At the PET-OMat-S (machine-learned potential) level, NaLiMgS₂ [P3m1] shows a bulk modulus of 36 GPa. According to LDA (VWN), HfIrRhSn [I4̄m2] (remark: doubtful: the average over energy may be far from the value at the Fermi level itself, and can even change the other way) has a density of states within about 0.4 eV of the Fermi level of 0.536 states/eV per atom. At the r²SCAN level, Rb₂USi₄O₁₂ [P1̄] shows a highest phonon frequency of 1186 cm-1, a highest longitudinal phonon frequency at gamma of 1186 cm-1, a mean phonon frequency of 448 cm-1, a Debye temperature of the mean phonon frequency of 860 K, a widest phonon gap of 71 cm-1 and a zero point energy of 83.4 meV/atom. At the HSE06 level, Ta substituting for In in wurtzite InP [P63mc] (1 in 18) shows a calculated widest gap near the Fermi level of 0.697 eV, a calculated gap between filled and empty levels of 0.550 eV, a net spin moment of the cell of 2 μB and a largest spin moment on one atom of 1.023 μB. In the lab, InP (P63mc) shows a band gap of 1.42 eV (nanostructure, 300 K, photoluminescence). At the r²SCAN level, La₂In₅Ge [Pbam] shows a field gradient Vzz (La) of 4.11 ×10²¹ V/m², a field gradient's asymmetry (La) of 0.12, a quadrupole coupling size (La) of 20.5 MHz, a highest NQR line (La) of 4.38 MHz, a field gradient Vzz (Ge) of 17.7 ×10²¹ V/m² and a field gradient's asymmetry (Ge) of 0.25. According to HSE06, elpasolite Cs₂NaInCl₆ has a calculated band gap of 4.57 eV. Measurements on it find an optical gap of 4.9 eV (powder, UV-vis absorption). At the HSE06 + SOC level, aluminum nitride/In₀.₀₆₂₅Al₀.₉₃₇₅N, coherently strained to (0001)-oriented Al₀.₅₆₂₅Ga₀.₄₃₇₅N shows an electron barrier from the first layer into the second of -0.449 eV, a calculated first layer's gap of 5.39 eV and a calculated second layer's gap of 4.94 eV. At the PBEsol level, CaScNi₂Al₄ [Amm2] shows an elastic Debye temperature of 488.7 K. At the r²SCAN level, Ti₂AgZn [P4/mmm] shows an elastic constant (C11) of 204 GPa, an elastic constant (C12) of 51.6 GPa, an elastic constant (C13) of 91.1 GPa, an elastic constant (C33) of 169 GPa, an elastic constant (C44) of 87.5 GPa and an elastic constant (C66) of 35.2 GPa. According to r2SCAN with HSE06 band edges, Cu vacancy in Cu2ZnSnS4 [Pmn21] has a transition level above valence band (0/-1) of 0.07 eV and a transition level below conduction band (0/-1) of 1.15 eV. According to r2SCAN+rVV10, La4NiBi2 [I4/mmm] has a formation energy of -0.79 eV/atom. At the LDA+SOC level, CsNa₂LaBr₆ [R3] (remark: doubtful) shows a hole mass (harmonic mean over directions) of 1.937 m_e. At the r2SCAN+rVV10 level, the (112̄0) surface plane of ZnAlSbTe [R3m] shows a surface ionization energy of 5.24 eV. According to r²SCAN, zinc-blende AlP has a bulk over shear modulus of 1.75, a longitudinal sound speed of 8.25 km/s, a transverse sound speed of 4.69 km/s, a mean sound speed of 5.22 km/s, a Debye temperature of 567 K and a minimum lattice thermal conductivity of 1.3 W/(m K). Experiment gives it a Debye temperature of 687 K (300 K). According to r2SCAN+D4, AlGa₂PO₇ [Cm] has a highest zone-centre vibration of the computed cell of 1172 cm⁻¹ and an energy of mixing from Al3PO7 and Ga3PO7 in the R3m structure of 1.589 meV/atom. At the r²SCAN level, AgInAl4Se8 [F-43m] shows a bulk modulus of 70 GPa. At the r²SCAN level, Ir19Al18Si24 [I4/mmm] shows a density of 8.66 g/cm³, a cohesive energy of 5.77 eV/atom and a states at Fermi level of 0.30 per eV per atom. At the HSE06 level, the complex formed by hydrogen in an interstitial position and hydrogen in an interstitial position (Hᵢ–Hᵢ) in sphalerite ZnTe shows a net spin moment (charge 0) of 0 μB. At the r2SCAN + SOC level, K2Na4Be2O5 [P42/mnm] shows a valence spin splitting of 0.00 meV, a valence spin splitting coefficient α of 0.00 eV Å, a conduction spin splitting of 0.00 meV and a conduction spin splitting coefficient α of 0.00 eV Å. At the r2SCAN+U level, NaMoO₂ [R3̄m] shows a shear modulus of 58 GPa and a Young's modulus of 148 GPa. At the r²SCAN level, ZrRh₅In₄ [P4/mmm] shows a field gradient Vzz (Zr) of 2.75 ×10²¹ V/m², a field gradient's asymmetry (Zr) of 0.00, a quadrupole coupling size (Zr) of 11.7 MHz and a highest NQR line (Zr) of 3.52 MHz. At the GAM level, ZnHg₃S₃Se [R3m] shows a volume of 27.3 Å³/atom. At the r²SCAN level, the S 2p core level of SeS2 [P1] (reference: 2H-TaS2, in space group 194) shows a binding energy from the valence band top of 162.50 eV, a binding energy shift of 1.69 eV, an initial state part of the shift of 1.03 eV and a screening part of the shift of 0.66 eV. According to r2SCAN+rVV10, MgCd₃S₄ [I4̄2m] has a volume of 24.4 Å³/atom.